DFT results

Calculations on ZrHfS4 [P2/m, monoclinic] (+2.25% shear strain between [010] and [100]) with PBE+D3(BJ) (remark: doubtful) yield a static relative permittivity of 34.

As measured, unstrained GaP (zincblende, F-43m) has a static permittivity of 11.1 (298 K). With DFT (PBEsol), we obtain for wurtzite GaP [P63mc] (+1% uniaxial strain along [11-20]) (remark: doubtful) a static relative permittivity of 12.

As measured, Zn4B6O13 (I-43m) has a static permittivity of 6.8 (polycrystal, 293 K, impedance spectroscopy at 1 MHz). Calculations on Zn4B6O13 [I-43m, cubic] with r²SCAN+rVV10 yield a static relative permittivity of 7.

Calculations on cubic K3Sb with DFT (PBEsol) (remark: doubtful) yield a static relative permittivity of 19.